Computed values

Calculations on CaYbH2Cl2 [P4mm] with r²SCAN yield a formation energy per atom of -1.7 eV per atom.

With PBEsol, we obtain for tetragonal In2SSiTe2 [I4mm] a formation energy per atom of -0.2 eV per atom.

Calculations on monoclinic CoS4ScV [C2/m] with r²SCAN+rVV10 yield a formation energy per atom of -1.3 eV per atom.

In the lab, V4O7 (P-1) shows a formation enthalpy of -2692 kJ/mol (powder, 298.15 K, combustion calorimetry). With PBE, we obtain for Magnéli phase tetravanadium heptoxide a formation energy per atom of -2.3 eV per atom.

With r²SCAN, we obtain for tetragonal La2Sn9Sr [P4/mmm] a formation energy per atom of -0.5 eV per atom.

Calculations on tetragonal F6Na2Nb [P42/mnm] with r²SCAN yield a formation energy per atom of -3.2 eV per atom.

Calculations on trigonal ordered Mg0.125Hg0.25Zn0.625Se [P3m1] with PBEsol yield a formation energy per atom of -0.6 eV per atom.

Calculations on orthorhombic Ba2Br2O [Ibam] with r²SCAN yield a formation energy per atom of -2.7 eV per atom.

With r²SCAN+SOC, we obtain for Ta5NbRu2 [I4/mmm] a formation energy per atom of -0.3 eV per atom.

Calculations on orthorhombic In2NbRuSn3 [Fmm2] with r²SCAN yield a formation energy per atom of -0.1 eV per atom.

Calculations on monoclinic C8H4N2S2 [P21/c] with LDA (remark: doubtful: it includes the strain energy of another functional's geometry) yield a formation energy per atom of 0.0 eV per atom.

Calculations on tetragonal CaIrLaSr2 [P4/mmm] with r²SCAN yield a formation energy per atom of -0.3 eV per atom.

Calculations on monoclinic CuKMgSe2 [P2/c] with r²SCAN+SOC yield a formation energy per atom of -1.1 eV per atom.

With r²SCAN+rVV10, we obtain for Hg2GeSiAs4 [I-4] a formation energy per atom of 0.0 eV per atom.

With r²SCAN+D4, we obtain for monoclinic Cl6Cs2FrI3 [C2/m] (remark: doubtful: it includes the strain energy of another functional's geometry) a formation energy per atom of -1.4 eV per atom.

With LDA, we obtain for Sn3Se4Te2 [P-3m1] (remark: doubtful: it relaxed to a cell whose proportions differ from the given one's by over 8%) a formation energy per atom of -0.2 eV per atom.

With r²SCAN+U, we obtain for orthorhombic CrF6FrZn [Imma] a formation energy per atom of -3.0 eV per atom.

Calculations on triclinic CaCdMg2SeTe3 [P1] with r²SCAN yield a formation energy per atom of -1.1 eV per atom.

In experiments on CrO2 (P42/mnm), the formation enthalpy is -598 kJ/mol (298 K). Calculations on rutile chromium dioxide [P42/mnm] with r²SCAN yield a formation energy per atom of -2.2 eV per atom.

With r²SCAN, we obtain for hexagonal Nb4Te8Ti [P63/mmc] a formation energy per atom of -0.6 eV per atom.

Calculations on hexagonal bismuth nitride (BiN) [P63mc] with r²SCAN yield a formation energy per atom of 0.8 eV per atom.

Calculations on hexagonal Co2Gd2I [P-6m2] with r²SCAN yield a formation energy per atom of -0.6 eV per atom.

With r²SCAN, we obtain for Fe3IrCd [P2/m] a formation energy per atom of 0.1 eV per atom.

Calculations on tetragonal CCdCo2Rh [P4/mmm] with SevenNet-0 (machine-learned potential) yield a formation energy per atom of 0.0 eV per atom.

Calculations on Mg3Pd4Cu [R-3m] with r²SCAN yield a formation energy per atom of -0.6 eV per atom.

Calculations on orthorhombic Cl3H2 [Fdd2] with LDA yield a formation energy per atom of -0.2 eV per atom.

With PET-MAD-S 1.6 (machine-learned potential), we obtain for rhombohedral ordered Ge0.8125Si0.1875 [R3m] a formation energy per atom of 0.0 eV per atom.

As measured, Sr(NO3)2 (Pa-3) has a formation enthalpy of -975.9 kJ/mol, or -1.124 eV/atom (298 K). Calculations on Sr(NO3)2 [Pa-3] with PBE yield a formation energy per atom of -1.1 eV per atom.

Calculations on orthorhombic Ag2GaTe3 [Imm2] with r²SCAN+rVV10 yield a formation energy per atom of -0.2 eV per atom.

Calculations on hexagonal Al5C6Nb12Si [P-62m] with MS0 yield a formation energy per atom of -0.5 eV per atom.

With r²SCAN, we obtain for MgCdIn4S8 [R3m] a formation energy per atom of -0.9 eV per atom.

With r²SCAN+U, we obtain for orthorhombic F6KNiRh [Imma] a formation energy per atom of -2.3 eV per atom.